At the PBEsol level, WHfSi (I4mm) shows a directionally averaged resistivity–mean free path product of 17.85 10⁻¹⁶ Ω m², an ab-plane ρ × λ of 18.03 10⁻¹⁶ Ω m², a ρλ figure of merit for c-axis transport of 17.49 10⁻¹⁶ Ω m², a ν$_{H}$ of 0.313, a longitudinal sound speed in the polycrystalline material of 4.740 km s⁻¹ and a S-wave velocity of the polycrystalline material of 2.471 km s⁻¹.

According to r2SCAN, A7 antimony (+2% biaxial strain in the (10-10) plane, other dimensions held) has a directionally averaged resistivity–mean free path product of 120.0 10⁻¹⁶ Ω m², a strain energy E$_{s}$ of 6.335 meV atom⁻¹ and a mean in-plane stress σ$_{∥}$ (positive = tensile) of 1.470 GPa.

According to PBEsol, NbTa$_{2}$ (P$\bar{3}$m1) has a directionally averaged resistivity–mean free path product of 5.426 10⁻¹⁶ Ω m², an ab-plane ρ × λ of 5.535 10⁻¹⁶ Ω m², a ρλ figure of merit for c-axis transport of 5.219 10⁻¹⁶ Ω m², a ν$_{H}$ of 0.359, a longitudinal sound speed in the polycrystalline material of 4.441 km s⁻¹ and a S-wave velocity of the polycrystalline material of 2.081 km s⁻¹.

At the PBEsol level, TiHfCN (P4/mmm) shows a directionally averaged resistivity–mean free path product of 10.17 10⁻¹⁶ Ω m², an ab-plane ρ × λ of 10.50 10⁻¹⁶ Ω m², a ρλ figure of merit for c-axis transport of 9.565 10⁻¹⁶ Ω m², a ν$_{H}$ of 0.204, a longitudinal sound speed in the polycrystalline material of 7.449 km s⁻¹ and a S-wave velocity of the polycrystalline material of 4.541 km s⁻¹. Experimentally, TiHfCN (alloy, Fm-3m) has a Poisson's ratio of 0.21 (sound velocity).

According to PBEsol, TaRhCo$_{2}$ (P4/mmm) has a directionally averaged resistivity–mean free path product of 9.757 10⁻¹⁶ Ω m², an ab-plane ρ × λ of 10.01 10⁻¹⁶ Ω m², a ρλ figure of merit for c-axis transport of 9.296 10⁻¹⁶ Ω m², a ν$_{H}$ of 0.266, a longitudinal sound speed in the polycrystalline material of 6.028 km s⁻¹ and a S-wave velocity of the polycrystalline material of 3.404 km s⁻¹.

According to r2SCAN, Al$_{3}$Ag (P4/mmm) (on the lattice of Ru3Ag) has a directionally averaged resistivity–mean free path product of 7.921 10⁻¹⁶ Ω m², an ab-plane ρ × λ of 6.913 10⁻¹⁶ Ω m², a ρλ figure of merit for c-axis transport of 11.18 10⁻¹⁶ Ω m², a ν$_{H}$ of 0.318, a longitudinal sound speed in the polycrystalline material of 6.830 km s⁻¹ and a S-wave velocity of the polycrystalline material of 3.528 km s⁻¹.

According to PBEsol, AuCu$_{2}$In (P$\bar{3}$m1) has a directionally averaged resistivity–mean free path product of 8.821 10⁻¹⁶ Ω m², an ab-plane ρ × λ of 7.935 10⁻¹⁶ Ω m², a ρλ figure of merit for c-axis transport of 11.36 10⁻¹⁶ Ω m², a ν$_{H}$ of 0.412, a longitudinal sound speed in the polycrystalline material of 3.541 km s⁻¹ and a S-wave velocity of the polycrystalline material of 1.373 km s⁻¹.

According to PBEsol, TaMoN (P3m1) has a directionally averaged resistivity–mean free path product of 6.826 10⁻¹⁶ Ω m², an ab-plane ρ × λ of 7.365 10⁻¹⁶ Ω m², a ρλ figure of merit for c-axis transport of 5.955 10⁻¹⁶ Ω m², a ν$_{H}$ of 0.338, a longitudinal sound speed in the polycrystalline material of 5.747 km s⁻¹ and a S-wave velocity of the polycrystalline material of 2.844 km s⁻¹.